DFT results

Crystal	Symmetry	System	expt.	Theory	Remark	Result
orthorhombic NaNb3O8 (sodium triniobate)	#72	-	-	r2SCAN	-	nearest neighbours (Nb–O) 1.83 Å; nearest neighbours (Na–O) 2.46 Å
trigonal MoSeS (molybdenum sulfoselenide)	#164	-	-	r2SCAN+rVV10	-	rms displacement along one axis at 298 K (Mo) 0.069 Å; rms displacement along one axis at 298 K (Se) 0.078 Å; rms displacement along one axis at 298 K (S) 0.079 Å
cubic Y3Ni6Ga2	#229	-	-	r2SCAN	-	formation energy -0.52 eV/atom
tetragonal CaAc2InN	#123	-	-	r2SCAN+rVV10	-	colour CIELAB (L*) 73; colour CIELAB (a*) 0.00; colour CIELAB (b*) 1; colour CIELAB (C*) 1
tetragonal Ba3Sc2O5F2	#139	electrons in the conduction band	-	r2SCAN + SOC	-	highest power factor over relaxation time (with a coefficient of at least 100 microvolt per K, 300 K) 12 ×10¹⁰ W/(m K² s)
non-crystalline (ZnO)0.598(In2O3)0.149(SnO2)0.172(SiO2)0.08	-	-	-	r2SCAN with HSE06's shift	a learned potential made the glass	refractive index at 633 nm 2.043
Cu2CdSnTe2S2	Fmm2	electrons	-	r2SCAN + SOC	The undoped crystal's own electrons and holes change the coefficient by 10 μV/K or more up to 10¹⁸ per cm³ at 300 K, up to 10¹⁹ at 600 K and up to 10²⁰ at 900 K, and the second set's often at heavier doping and lower temperature too. Those values hang on the gap, and on giving electrons and holes the same relaxation time. r2SCAN usually makes a gap too narrow. HSE06 gives these bands a gap of 0.53 eV	Seebeck coefficient at 600 K (doping 1e+18 per cm³) -69 μV/K; Seebeck coefficient at 600 K (doping 1e+19 per cm³) -118 μV/K; Seebeck coefficient at 600 K (doping 1e+20 per cm³) -98 μV/K
Y5PdTe4	-	(110)-cut slab, about 13 Å thick (on the ordered crystal's own axes), with Se for the outermost Te	-	PBEsol	-	mean distance to the nearest neighbour 2.821 Å; height between the outermost atoms 11.79 Å; distance from a replaced site to the nearest atom of the rest of the film 2.840 Å
rhombohedral Mg2La3Al7	#166	neutral La-site vacancy (20-fold site), 48-atom cell, from the pure elements	-	LDA	doubtful: it includes the strain energy of another functional's geometry	formation energy 2.15 eV
rock-salt aluminium nitride	-	-0.75% uniaxial strain along [001]	unstrained AlN (P63mc): volume 10.43 Å³/atom (diffraction)	PBEsol	-	volume 8.2 Å³/atom
cubic TiIr7	#225	-	-	HSE06	-	lowest optical phonon at the zone centre (negative if imaginary) 107.7 cm⁻¹
tetragonal ordered ZnTe0.8S0.2	#82	temperature: 300, mass of: S, mass: 127.6	-	Boltzmann equation in r2SCAN, with S's mass set to 127.6	-	share of the lattice thermal conductivity that is tunnelling between modes at 300 K by the Boltzmann equation in r2SCAN, with one element's mass changed 1.26 %; share of the heat-carrying phonons' scattering that is by four-phonon collisions at 300 K by the Boltzmann equation in r2SCAN, with one element's mass changed 13.9 %; free path beyond which half of the heat is carried at 300 K by the Boltzmann equation in r2SCAN, with one element's mass changed 208.0 nm; lattice thermal conductivity along a at 300 K by the Boltzmann equation in r2SCAN, with one element's mass changed 13.07 W/(m K); lattice thermal conductivity along b at 300 K by the Boltzmann equation in r2SCAN, with one element's mass changed 13.07 W/(m K); lattice thermal conductivity along c at 300 K by the Boltzmann equation in r2SCAN, with one element's mass changed 12.47 W/(m K)